Task: estimate the HSEsol+SOC result for IrRhZnAl (space group F-43m).
Answer: volume 13.0 Å³/atom

Q: What does DFT (PBEsol) give for ScZr₅ (space group Cm) (under an applied pressure of 1 GPa)?
A: The volume is 22.3 Å³/atom.

Task: estimate the DFT (r2SCAN) result for LiBaAgS2 (space group Cmme).
Answer: volume 22.6 Å³/atom

Task: estimate the DFT (r2SCAN) result for Ba₂Cu (space group P-3m1).
Answer: volume 48.9 Å³/atom

Q: What does DFT (PBEsol) give for Ag2CuAl4 (space group R3m) (-1% biaxial strain in the (0001) plane)?
A: The volume is 15.2 Å³/atom.

Task: estimate the DFT (r2SCAN) result for La₃ZnIn₂ (space group P-3m1).
Answer: volume 29.9 Å³/atom

Task: estimate the DFT (r2SCAN) result for Y₂Si₅ (space group P-1).
Answer: volume 20.1 Å³/atom

Q: What does r2SCAN+rVV10 give for half-Heusler LiMgSb (space group F-43m)?
A: The volume is 24.1 Å³/atom.

Task: estimate the DFT (r2SCAN) result for Sr₂In₄Ga₃Al (space group P-4m2).
Answer: volume 25.1 Å³/atom

Q: What does DFT (r2SCAN) give for Y₃CN (space group Fddd)?
A: The volume is 19.3 Å³/atom.

Q: What does DFT (r2SCAN) give for UNpFeIr (space group F-43m)?
A: The volume is 16.9 Å³/atom.

Task: estimate the DFT (r2SCAN) result for SrRhTeO₆ (space group P312).
Answer: volume 14.1 Å³/atom

Task: estimate the EAM (force field) result for Ni2Pt7 (space group Fmmm).
Answer: volume 14.0 Å³/atom

Q: What does DFT (PBEsol) give for HgTl2F2 (space group I4/mmm)?
A: The volume is 23.8 Å³/atom.

Q: What does DFT (r2SCAN) give for CoRhPt (space group I4mm)?
A: The volume is 13.6 Å³/atom.

Task: estimate the r2SCAN+U result for K₂FeF₄ (space group I4/mmm).
Answer: volume 16.0 Å³/atom

Task: estimate the EAM (force field) result for Fe₃CoPdNi (space group Pm).
Answer: volume 12.1 Å³/atom

Task: estimate the DFT (PBE) result for Cs4Ge(P2Se6)2 (space group Pca21) (remark: it relaxed far from the starting structure).
Answer: volume 36.4 Å³/atom
Experiment gives it a volume of 32.01 Å³/atom (293 K, diffraction).

Q: What does r2SCAN+U give for TlMn₂OsO₈ (space group Cmmm)?
A: The volume is 11.1 Å³/atom.

Q: What does DFT (r2SCAN) give for Sc8PtIn3 (space group P63mc)?
A: The volume is 22.5 Å³/atom.

Q: What does DFT (PBEsol) give for α-Ta₂C (biaxial ε∥ = +1.5%, (11-20) plane)?
A: The volume is 13.9 Å³/atom.
Measurements on unstrained Ta2C (P-3m1) find a volume of 13.77 Å³/atom (293 K, diffraction).

Q: What does hybrid DFT (HSE06) give for Au2Pb3 (space group P63/mmc)?
A: The volume is 27.1 Å³/atom.

Task: estimate the DFT (r2SCAN) result for TlSr₂TaO₆ (space group P2₁/c).
Answer: volume 14.0 Å³/atom

Task: estimate the DFT (r2SCAN) result for Ru4PdGa5 (space group P4/mmm).
Answer: volume 13.7 Å³/atom

Task: estimate the r2SCAN+rVV10 result for Cu₂Cd₂Zn₅GeS₁₀ (space group C2).
Answer: volume 19.9 Å³/atom

Task: estimate the r2SCAN+rVV10 result for Cs2Li4SbAs (space group Pmm2).
Answer: volume 28.9 Å³/atom

Task: estimate the DFT (r2SCAN) result for La₃Ag₂ (space group P4/mmm).
Answer: volume 29.9 Å³/atom

Q: What does HSE06+D3(BJ) give for MgTe (space group R-3m) (+0.5% biaxial strain in the (0001) plane)?
A: The volume is 30.7 Å³/atom.
In the lab, unstrained MgTe (P63mc) shows a volume of 33.00 Å³/atom (diffraction).

Task: estimate the DFT (r2SCAN) result for covellite CuS (space group P6₃/mmc).
Answer: volume 16.8 Å³/atom
Experimentally, it has a volume of 16.96 Å³/atom (295 K, diffraction).

Task: estimate the PET-OMAD-S (machine-learned potential) result for HfTiB4 (space group P6/mmm) (2 + 2 superlattice).
Answer: volume 9.1 Å³/atom

Q: What does DFT (r2SCAN) give for Cr₂Te₃ (space group R-3)?
A: The volume is 25.7 Å³/atom.
When Cr2Te3 (P-31c) is measured, the volume is 24.27 Å³/atom (diffraction).

Q: What does r2SCAN+rVV10 give for TaS2 (space group Fmm2)?
A: The volume is 19.9 Å³/atom.
Experiment gives TaS2 (P63/mmc) a volume of 19.18 Å³/atom (diffraction).